Simulation summary

According to PET-MAD, harmonic (on a structure that the potential relaxed and DFT didn't), AlSCl (space group Iba2) has an edge ratio ν_high/ν_low of the lowest-lying vibrational band gap predicted by an ML potential (1 for a gapless spectrum) of 1.04, an EZP (ML potential) of 47.1 meV atom⁻¹, a vibrational entropy at 298 K from a machine-learning potential of 87.6 J/(mol K) and a MLIP harmonic CV(298 K) of 63.9 J/(mol K). According to PBEsol, quasi-harmonic to first order, at constant pressure, with the electrons' part, if any, PdPtBe (space group P4/mmm) has a constant-pressure heat capacity at room temperature calculated with PBEsol of 68.4 J/(mol K). At the PET-MAD, harmonic (on a structure that the potential relaxed and DFT didn't) level, NaPdTl2 (space group P4/mmm) shows an edge ratio ν_high/ν_low of the lowest-lying vibrational band gap predicted by an ML potential (1 for a gapless spectrum) of 1, an EZP (ML potential) of 15.1 meV atom⁻¹, a vibrational entropy at 298 K from a machine-learning potential of 212.4 J/(mol K) and a MLIP harmonic CV(298 K) of 98.0 J/(mol K). According to a learned potential, quasi-harmonic to first order, at constant pressure, on a structure that the potential relaxed and DFT didn't, BaSrPt (space group R3m) has a MLIP-predicted specific heat at constant pressure at room temperature of 74.4 J/(mol K). At the self-consistent phonons (a learned potential corrected by PBEsol, on DFT's structure as the potential relaxed it when warm) level, Ba2NCl (space group R-3m) (temperature: 300) shows a vibrational entropy at room temperature (SCPH, PBEsol-corrected ML potential) of 158.8 J/(mol K) and a lowest dynamically stable temperature from SCPH with a PBEsol-corrected potential of 0.0 K. According to DFT (PBEsol), Cu3AgO2 (space group R-3m) has a coefficient of linear expansion at room temperature averaged over the three principal axes of 8.236 ppm/°C, a thermodynamic Grüneisen parameter γth at room temperature of 0.872, an isobaric heat capacity Cp at room temperature of 125.94 J/(mol K) and a S_298.15 of 189.18 J/(mol K). According to PET-OMAD-S (machine-learned potential), Al3In (space group Pm-3m) has a coefficient of linear expansion at room temperature averaged over the three principal axes of 2.421 ppm/°C, a thermodynamic Grüneisen parameter γth at room temperature of 0.223, an isobaric heat capacity Cp at room temperature of 95.32 J/(mol K) and a S_298.15 of 148.80 J/(mol K). According to PET-OMAD-S (machine-learned potential), ScAlN2 (space group R3m) has a frequency of the lowest Γ-point optical mode (negative values denote imaginary frequencies) of 165.8 cm-1, a coefficient of linear expansion at room temperature averaged over the three principal axes of 3.759 ppm/°C, a CTE perpendicular to c at room temperature of 5.290 ppm/°C, an αc at room temperature of 0.696 ppm/°C, a thermodynamic Grüneisen parameter γth at room temperature of 0.787 and an isobaric heat capacity Cp at room temperature of 69.44 J/(mol K). According to DFT (PBE), B1 sodium bromide (NaBr) has a coefficient of linear expansion at room temperature averaged over the three principal axes of 44.81 ppm/°C, a thermodynamic Grüneisen parameter γth at room temperature of 1.778, an isobaric heat capacity Cp at room temperature of 52.24 J/(mol K) and a S_298.15 of 89.12 J/(mol K). When it is measured, the linear thermal expansion coefficient is 41.9 10⁻⁶/K (295 K, compiled room-temperature measurements), the Grüneisen parameter is 1.57 (298 K), the heat capacity is 51.38 J/(mol K) (298 K) and the standard entropy is 86.8 J/(mol K) (298 K). At the DFT (PBEsol) level, HgCd2S3 (space group P3m1) shows a frequency of the lowest Γ-point optical mode (negative values denote imaginary frequencies) of 28.46 cm-1, a coefficient of linear expansion at room temperature averaged over the three principal axes of 2.894 ppm/°C, a thermodynamic Grüneisen parameter γth at room temperature of 0.344, an isobaric heat capacity Cp at room temperature of 139.62 J/(mol K) and a S_298.15 of 232.92 J/(mol K). According to DFT (PBEsol), GaB3P4 (space group P-43m) has a coefficient of linear expansion at room temperature averaged over the three principal axes of 3.712 ppm/°C, a thermodynamic Grüneisen parameter γth at room temperature of 0.731, an isobaric heat capacity Cp at room temperature of 138.40 J/(mol K) and a S_298.15 of 113.52 J/(mol K). At the DFT (PBEsol) level, face-centered cubic rhodium (Rh) shows a coefficient of linear expansion at room temperature averaged over the three principal axes of 7.694 ppm/°C, a thermodynamic Grüneisen parameter γth at room temperature of 2.294, an isobaric heat capacity Cp at room temperature of 24.68 J/(mol K) and a S_298.15 of 30.68 J/(mol K). In the lab, Rh (Fm-3m) shows a linear thermal expansion coefficient of 8.3 10⁻⁶/K (fcc, 293 to 373 K), a Grüneisen parameter of 2.26 (at normal volume (V/V0 = 1)), a heat capacity of 5.98 cal/(mol K) (fcc, 298 K) and a standard entropy of 31.5 J/(mol K) (298.15 K, evaluated compilation). At the a learned potential, quasi-harmonic to first order, at constant pressure, on a structure that the potential relaxed and DFT didn't level, Pd2Cu3Hg4In (space group P4/mmm) shows a MLIP-predicted specific heat at constant pressure at room temperature of 257 J/(mol K). At the a learned potential, harmonic, at constant volume, on a structure that the potential relaxed and DFT didn't level, Cs5Rb2Ni2F11 (space group I4mm) shows a MLIP harmonic CV(298 K) of 464 J/(mol K). At the PBEsol, quasi-harmonic to first order, at constant pressure, with the electrons' part, if any level, LuRhPdGe2 (space group I-4m2) shows a constant-pressure heat capacity at room temperature calculated with PBEsol of 123.5 J/(mol K). According to PET-OMAD-S (machine-learned potential), zincblende indium arsenide (InAs) has a coefficient of linear expansion at room temperature averaged over the three principal axes of 5.853 ppm/°C, a thermodynamic Grüneisen parameter γth at room temperature of 0.676, an isobaric heat capacity Cp at room temperature of 47.78 J/(mol K) and a S_298.15 of 78.60 J/(mol K). When InAs (F-43m) is measured, the linear thermal expansion coefficient is 5.19 10⁻⁶/K (zincblende), the Grüneisen parameter is 0.57 (high-temperature value, thermal expansion), the heat capacity is 47.8 J/(mol K) (sphalerite, 298.2 K) and the standard entropy is 75.7 J/(mol K) (single crystal, 298 K). At the PBEsol, harmonic level, delafossite copper indium oxide (CuInO2) (space group R-3m) (element: Cu) shows an upper bound over lower bound of the lowest phononic bandgap from DFT-PBEsol (taken as 1 without a gap) of 1.11, an E_ZPE from PBEsol phonons of 56.5 meV atom⁻¹, a vibrational contribution to the entropy at T = 298 K from DFT-PBEsol of 98.8 J/(mol K), a vibrational heat capacity at 298 K from PBEsol harmonic phonon calculations of 80.8 J/(mol K), a normalized first moment of the Cu partial phonon DOS (PBEsol) of 158 cm-1 and a PBEsol rms displacement of Cu along one axis at 298 K of 0.121 Å. At the PET-OMAD-S (machine-learned potential) level, D022 titanium trialuminide (TiAl3) (space group I4/mmm) (P = 6 GPa) shows a S_298.15 of 84.24 J/(mol K). Experiment gives TiAl3 (γ, I4/mmm) at ambient pressure a standard entropy of 94.6 J/(mol K) (298 K). According to PET-OMat, anharmonic (SCPH), at 300 K, on a structure that the potential relaxed and DFT didn't, Sr2Ac2N3H (space group R-3m) (temperature: 300) has a V(300 K) from SCPH with an ML potential of 21.15 Å³ per atom and a vibrational entropy at room temperature from SCPH with a machine-learning potential of 246.4 J/(mol K). At the PET-OMAD-S (machine-learned potential) level, Li4Zn4AsP3 (space group P-43m) shows a coefficient of linear expansion at room temperature averaged over the three principal axes of 15.68 ppm/°C, a thermodynamic Grüneisen parameter γth at room temperature of 1.308, an isobaric heat capacity Cp at room temperature of 268.3 J/(mol K) and a S_298.15 of 311.8 J/(mol K). At the PBEsol, harmonic level, LuAcWO6 (space group P6322) shows an upper bound over lower bound of the lowest phononic bandgap from DFT-PBEsol (taken as 1 without a gap) of 1.08, an E_ZPE from PBEsol phonons of 61.0 meV atom⁻¹, a vibrational contribution to the entropy at T = 298 K from DFT-PBEsol of 211.5 J/(mol K) and a vibrational heat capacity at 298 K from PBEsol harmonic phonon calculations of 176.4 J/(mol K). According to a learned potential, quasi-harmonic to first order, at constant pressure, on a structure that the potential relaxed and DFT didn't, CaPt4Ge12 (space group Im-3) has a MLIP-predicted specific heat at constant pressure at room temperature of 410 J/(mol K). At the DFT (PBE) level, rock-salt ScN (space group Fm-3m) shows a coefficient of linear expansion at room temperature averaged over the three principal axes of 8.509 ppm/°C, a thermodynamic Grüneisen parameter γth at room temperature of 1.844, an isobaric heat capacity Cp at room temperature of 38.80 J/(mol K) and a S_298.15 of 31.18 J/(mol K). When it is measured, the linear thermal expansion coefficient is 8.1 10⁻⁶/K (Debye-Scherrer X-ray diffraction), the heat capacity is 37 J/(mol K) and the standard entropy is 29.7 J/(mol K) (298.15 K). According to PET-MAD corrected by r2SCAN+rVV10, by thermodynamic integration, Mg3Cl5F (space group P31m) has a temperature of fusion (T_fus) of 674 K, a heat of fusion by a potential corrected by DFT of 76.5 kJ/mol and a ΔV/V on melting (DFT-corrected MLIP) of 7.9 %. According to DFT (PBEsol), CaCo2Ge2 (space group I4/mmm) has a frequency of the lowest Γ-point optical mode (negative values denote imaginary frequencies) of 146.1 cm-1, a coefficient of linear expansion at room temperature averaged over the three principal axes of 11.11 ppm/°C, a thermodynamic Grüneisen parameter γth at room temperature of 1.463, an isobaric heat capacity Cp at room temperature of 117.90 J/(mol K) and a S_298.15 of 145.30 J/(mol K). At the DFT (PBEsol) level, In4As3N (space group P-43m) shows a coefficient of linear expansion at room temperature averaged over the three principal axes of 4.719 ppm/°C, a thermodynamic Grüneisen parameter γth at room temperature of 0.607, an isobaric heat capacity Cp at room temperature of 186.00 J/(mol K) and a S_298.15 of 292.48 J/(mol K). According to r2SCAN+rVV10, harmonic, at constant volume, Cs3Zn4Sb5O18 (space group P321) (element: Cs) has a lattice specific heat at 298 K in the harmonic approximation (r2SCAN) of 579 J/(mol K). According to a learned potential, harmonic, on a structure that the potential relaxed and DFT didn't, CaSiB5 (space group P4mm) has an edge ratio ν_high/ν_low of the lowest-lying vibrational band gap predicted by an ML potential (1 for a gapless spectrum) of 1.09, an EZP (ML potential) of 98.1 meV atom⁻¹ and a vibrational entropy at 298 K from a machine-learning potential of 95.9 J/(mol K). According to PBEsol, harmonic, at constant volume, LiIrBeAl (space group F-43m) (element: Be) has a vibrational heat capacity at 298 K from PBEsol harmonic phonon calculations of 82.8 J/(mol K). At the PET-OMAD-S (machine-learned potential) level, Li2RhGa (space group F-43m) shows a frequency of the lowest Γ-point optical mode (negative values denote imaginary frequencies) of 183.4 cm-1, a coefficient of linear expansion at room temperature averaged over the three principal axes of 14.50 ppm/°C, a thermodynamic Grüneisen parameter γth at room temperature of 1.401, an isobaric heat capacity Cp at room temperature of 87.88 J/(mol K) and a S_298.15 of 103.64 J/(mol K). According to PET-OMAD-S (machine-learned potential), zincblende gallium antimonide (GaSb) (space group F-43m) has a coefficient of linear expansion at room temperature averaged over the three principal axes of 6.750 ppm/°C, a thermodynamic Grüneisen parameter γth at room temperature of 0.698, an isobaric heat capacity Cp at room temperature of 47.88 J/(mol K) and a S_298.15 of 78.62 J/(mol K). When it is measured, the linear thermal expansion coefficient is 6.7 10⁻⁶/K (300 K), the Grüneisen parameter is 0.75 (high-temperature value, thermal expansion), the heat capacity is 48.6 J/(mol K) (zincblende, single crystal, 298 K) and the standard entropy is 18.18 cal/(mol K) (298.15 K). According to DFT (PBEsol), potassium sulfide (K2S) (space group Fm-3m) has a frequency of the lowest Γ-point optical mode (negative values denote imaginary frequencies) of 126.9 cm-1, a coefficient of linear expansion at room temperature averaged over the three principal axes of 27.04 ppm/°C, a thermodynamic Grüneisen parameter γth at room temperature of 1.346, an isobaric heat capacity Cp at room temperature of 74.73 J/(mol K) and a S_298.15 of 118.44 J/(mol K). Measurements on it find a heat capacity of 74.7 J/(mol K) (298 K).